Q: What does HSE06+D3 give for BiInTe3 (R3m)?
A: The theoretical density is 7.136 g/cm^3, the ⟨d<sub>NN</sub>⟩ is 2.988 angstrom, the lattice constant a is 4.309 angstrom, the c-axis length is 30.68 angstrom and the avg. NN distance at the In site (6 neighbors) is 3.005 angstrom.

Task: estimate the r2SCAN meta-GGA result for GaTaV (Imma).
Answer: d(log moment)/d(log volume) 8.52 and bulk modulus of elasticity 177 GPa

Task: estimate the r²SCAN shifted to the HSE06 gap result for BF<sub>2</sub>KO (P2<sub>1</sub>/c).
Answer: refractive index n (λ → ∞) 1.42, electronic part of the relative permittivity (ε<sub>el</sub>) 2.02, real refractive index (589 nm) 1.43, long-wavelength Δn 0.006, double refraction for 589 nm light 0.006 and Abbe coefficient 120

Q: What does r2SCAN meta-GGA give for B<sub>4</sub>FeIr<sub>2</sub>Rh<sub>2</sub>Y<sub>2</sub> (Fmmm)?
A: The formation energy per atom is -0.71 eV per atom.

Q: What does HSE06 hybrid DFT give for NO<sub>3</sub>ThV (C2/m)?
A: The computed minimum direct band gap is 3.80 eV, the theoretical density is 6.59 g/cm^3 and the formation energy ΔE<sub>cp</sub> relative to the most competing phases is 171 meV/atom.

Q: What does r²SCAN+rVV10 give for NaAlI4 (Pnma)?
A: The computed minimum direct band gap with spin-orbit coupling is 3.86 eV.

Q: What does DFT (PBEsol) give for OSe<sub>5</sub>Zn<sub>6</sub> (Pm) (remark: without LO-TO splitting)?
A: The ω<sub>max</sub>(Γ) is 440 1/cm.

Task: estimate the r2SCAN meta-GGA result for Pd<sub>4</sub>Si (P4/nbm).
Answer: bare intraband plasma frequency ħω_p 5.08 eV, lowest bare plasma energy over all polarisations 4.99 eV, localised surface plasmon Q factor (−ε<sub>1</sub>/ε<sub>2</sub>) for 633 nm light 0.52, percentage of solar radiation absorbed by an opaque slab 36 %, visible light transmittance of a 10 nm film 31 % and average interband dielectric loss factor ε″ over the 800–2500 nm band 38

Q: What does r2SCAN meta-GGA give for IrMnY (Imma)?
A: The ρλ product along the least favorable axis is 16.5 ×10⁻¹⁶ Ω m².

Q: What does r2SCAN meta-GGA give for Ir<sub>4</sub>La<sub>3</sub>P<sub>4</sub> (Immm)?
A: The CIELAB lightness L* is 73, the CIELAB red-green coordinate a* is -3, the CIELAB b* is 2 and the colour coordinate C* (CIELAB) is 3.

Q: What does r²SCAN+rVV10 give for As<sub>2</sub>Si (Pnma)?
A: The V/N is 23.4 Å³ per atom.
When As2Si (Pa-3) is measured, the volume is 18.21 Å³/atom (diffraction).

Q: What does DFT (PBEsol) give for the (211) surface of Sc2RhIr (P4/mmm)?
A: The surface energy is 2.13 J/m2.

Task: estimate the r2SCAN meta-GGA result for NiPZr<sub>4</sub> (P4/mcc).
Answer: superconducting energy gap 0.37 meV, superconducting gap spread 50 %, λ<sub>L</sub> 91 nm, coherence length ξ 92 nm, phonon-enhanced Sommerfeld coefficient 18 mJ/(K² mol of formula units) and N_↑(E<sub>F</sub>) + N_↓(E<sub>F</sub>) 0.81 per eV per atom

Q: What does r2SCAN meta-GGA give for ordered MgSn<sub>0.5</sub>Si<sub>0.5</sub>N<sub>2</sub> (I-42m) (+0.5% uniaxial strain along [001])?
A: The onset energy of strong light absorption (abs. coeff. 10/μm) is 3.865 eV, the 589 nm reflectivity is 16.29 %, the real refractive index (589 nm) is 2.354, the k (589 nm) is 0.000, the real refractive index (193 nm) is 2.291 and the k (193 nm) is 1.034.

Q: What does SevenNet-l3i5 (machine-learned potential) give for MnRh<sub>7</sub> (Fm-3m)?
A: The formation energy per atom is -0.05 eV per atom.

Task: estimate the r2SCAN meta-GGA result for the (10-10) surface of BaPtF6 (R-3m) (ending in F over 2 F and BaPt).
Answer: outward displacement of the outermost F atoms relative to the slab centre -0.06 angstrom